First-principles data

Formula  Symmetry  Case  Theory  Paramagnetic DMFT band gap [eV]  Effective mass enhancement from dynamical mean-field theory  γ per formula unit (DMFT) [mJ/(mol K²)]  Largest dynamically screened local magnetic moment along a single axis in the paramagnetic phase (DMFT) [μB]  Largest DMFT instantaneous local moment m_inst along the spin quantisation axis [μB]  experimental value
Ti-Mn-Bi compound Ti4MnBi2  No. 140  double counting: fixed, kelvin: 600  r2SCAN+DMFT at 600 K with a fixed double counting, paramagnetic  0.0  1.33  27.6  0.41  2.03  Ti4MnBi2 (I4/mcm): band gap 0 eV (a metal, no gap), Sommerfeld coefficient 56.98 mJ/(mol K²) (above the magnetic order at 1.9 K, from 10 to 18 K, from the heat capacity, on a single crystal)